Simulation summary

Crystal, Symmetry, Case, Functional, Result, experimental value
ZrFeSi, "P-62m, #189", "double counting: fixed, bands: pbesol, kelvin: 600", PBEsol+DMFT at 600 K with a fixed double counting, "DMFT magnetic-ion character of the band-edge states (lesser of the two edge values, 0 if there is no gap or a broad band defines it) 0.00 %; electronic heat capacity coefficient by DMFT 12 mJ/(mol K²)", -
Sr2ZnMnO2S2, "P3m1, #156", -, r²SCAN, C_V at 50 K 47.2 J/(mol K); C_V at 100 K 102.4 J/(mol K); C_V at 200 K 156.8 J/(mol K); C_V at 298 K 176.8 J/(mol K); C_V at 600 K 192.8 J/(mol K); C_V at 1000 K 196.8 J/(mol K), -
Ta2Mn3Fe, Amm2, -, PBEsol+DMFT at 600 K with a fixed double counting, "DMFT magnetic-ion character of the band-edge states (lesser of the two edge values, 0 if there is no gap or a broad band defines it) 0.00 %; electronic heat capacity coefficient by DMFT 51.0 mJ/(mol K²)", -
IrPd3Pt12, "P4/mmm, #123", -, r²SCAN, energy above the convex hull 21 meV atom⁻¹; cohesion energy 5.48 eV per atom; density of states at the Fermi level 1.81 per eV per atom; bare linear specific-heat coefficient γ_b 68.3 mJ/(mol K²); density ρ 19.58 g/cc; ΔE_f with SOC -0.003 eV per atom, -
FeRhCu, "P4/nmm, #129", -, r²SCAN, energy above the convex hull 78 meV atom⁻¹; cohesion energy 4.75 eV per atom; density of states at the Fermi level 0.50 per eV per atom; bare linear specific-heat coefficient γ_b 3.54 mJ/(mol K²); density ρ 9.75 g/cc, -
IrSi2, "Fm-3m, #225", -, "r2SCAN, harmonic", band-edge frequency ratio f_upper/f_lower of the first phononic bandgap calculated with r2SCAN (1 if no gap exists) 1.34; zero-point energy (r2SCAN) 43.8 meV atom⁻¹; entropy of lattice vibrations at 298 K at the r2SCAN level 81.6 J/(mol K), -
TaNiB, Pmmn, -, PBEsol+DMFT at 600 K with a fixed double counting, "DMFT magnetic-ion character of the band-edge states (lesser of the two edge values, 0 if there is no gap or a broad band defines it) 0.00 %; electronic heat capacity coefficient by DMFT 3 mJ/(mol K²)", -
Nb10Ge6N, P-31m, -, r²SCAN, energy above the convex hull 0.0 meV atom⁻¹; cohesion energy 6.08 eV per atom; density of states at the Fermi level 0.59 per eV per atom; bare linear specific-heat coefficient γ_b 23.6 mJ/(mol K²); density ρ 8.49 g/cc, -
ScZrSi, "P-62m, #189", -, r²SCAN, energy above the convex hull 62 meV atom⁻¹; cohesion energy 5.51 eV per atom; density of states at the Fermi level 0.76 per eV per atom; bare linear specific-heat coefficient γ_b 5.40 mJ/(mol K²); density ρ 4.62 g/cc, -
MnGeO4, "P2/c, #13", -, "r2SCAN, quasi-harmonic to first order, at constant pressure, with the electrons' part, if any", heat capacity at constant pressure at 300 K (r2SCAN) 103.2 J/(mol K), -
rhombohedral perovskite lanthanum gallium oxide (LaGaO3), -, -, r²SCAN, 300 K volume 11.94 Å^3/atom; density ρ at T = 300 K 7.14 g/cc; static bulk modulus B_0 187 GPa; bulk modulus at 0 K 182 GPa; bulk modulus at 300 K 178 GPa; heat capacity at constant pressure (T = 300 K) 103.0 J/(mol K), "volume = 11.91 Å³/atom (diffraction); LaGaO3 (Pnma): bulk modulus = 165 GPa (second-order Birch-Murnaghan fit to published V-P data); LaGaO3 (perovskite, Pnma): density = 7.208 g/cm³ (from unit-cell volume)"
Ti6CSb, "R-3, #148", -, PBEsol+DMFT, electronic specific-heat coefficient γ 14.224 mJ/(mol K²), -